| formula | space group | functional | volume [Å³/atom] | experiment |
|---|---|---|---|---|
| tetragonal Rb2LaReN4 | I-4 | DFT-HSE06 | 21.8 | - |
| Li2Ti2VN5 | P-3m1 | DFT-r2SCAN | 9.5 | - |
| BaSnS2 | Pmn21 | r2SCAN+rVV10 | 28.5 | BaSnS2 (P21/c): volume = 28.57 Å³/atom (diffraction) |
| In2Al5P3As4 | R3m | MACE-MPA-0+D3(BJ) (machine-learned potential) | 23.2 | - |
| NaBaBO3 | C2/m | DFT-r2SCAN | 13.5 | volume = 13.52 Å³/atom (296 K, diffraction) |
| monoclinic Li3V2O4F2 | P2_1/m | r2SCAN+U | 10.3 | - |
| Ca3Ag4Au4 | Immm | DFT-r2SCAN | 22.3 | - |
| cubic Y2RhPd | Fm-3m | DFT-r2SCAN | 20.6 | - |